Calculations on electrons in GeNb3S6 (P63/mcm) with r2SCAN+SOC (remark: The undoped crystal's own electrons and holes change the coefficient by 10 μV/K or more up to 10²¹ per cm³ at 300 K, up to 10²¹ at 600 K and up to 10²¹ at 900 K, and the second set's often at heavier doping and lower temperature too. Those values, of which some even have their sign reversed, hang on the overlap, and on giving electrons and holes the same relaxation time. r2SCAN can close a real gap. HSE06 gives these bands no gap) yield a S at carrier concentration 1e+18 cm⁻³ and T = 300 K of 13 μV/K, a S at carrier concentration 1e+19 cm⁻³ and T = 300 K of 13 μV/K, a S at carrier concentration 1e+20 cm⁻³ and T = 300 K of 14 μV/K and a S at carrier concentration 1e+21 cm⁻³ and T = 300 K of 17 μV/K.

With diffusion Monte Carlo on cohesion (with LDA's fixed nodes, against r2SCAN), we obtain for CaBa2O3 (No. 70) a DMC correction to the cohesive energy of -0.06 eV atom⁻¹.

Calculations on Ir5RuV2 (No. 55) with r2SCAN yield a C_abs/V of a small sphere in water (400–700 nm) of 5.9 μm²/μm³ and a C_abs/V of a small sphere in water (700–1350 nm) of 2.2 μm²/μm³.

Calculations on A15 Nb3Si (Pm-3n) with r2SCAN yield an electron-phonon coupling parameter λep of 1.69, a percentage of the electron-phonon coupling constant λ from the three lowest branches of 19 %, a superconducting Tc of 25 K, an anisotropic Tc of 26 K, a McMillan Tc of 23 K and an Allen–Dynes Tc of 26 K. Measurements on it find a superconducting temperature of 18 K (on a sample that was 50–70% A15 phase).

Calculations on fluorine substituting for sulfur (F_S) in InSiS3 (No. 12) (Wyckoff 4i, at 0.31 0 0.11 in direct coordinates) with r2SCAN+rVV10 with HSE06 band edges yield a donor level (+/0) above Ev of 1.76 eV, a donor level (+/0) below Ec of 0.53 eV, an acceptor level (0/-) above Ev of 1.83 eV and an acceptor level (0/-) below Ec of 0.46 eV.

Calculations on VNi3 (101) on a MnIr (110) substrate with r2SCAN+rVV10 yield a work per unit area to separate the interface into two free surfaces of 5.29 J/m², a minimum interfacial distance of 2.26 Å and a work function difference (VNi3 minus MnIr) of -0.129 eV.

Calculations on Sr2IrGa3 (P63/mmc) with r2SCAN (remark: metallic, and in good metals electrons carry most of the heat) yield a B/G ratio of 1.45, a vl of 4.04 km/s, a shear-wave speed cs of 2.42 km/s, an average speed of sound of 2.68 km/s, a Debye temperature TD of 288 K and an amorphous limit of the lattice thermal conductivity of 0.65 W m-1 K-1.

With r2SCAN+rVV10 with HSE06 band edges, we obtain for interstitial H in K3Na2SnP3 (Cmce) (in the growth that favours it most) (remark: further charges may be stable) an energy of defect formation with the Fermi level at the gap centre of 0.85 eV.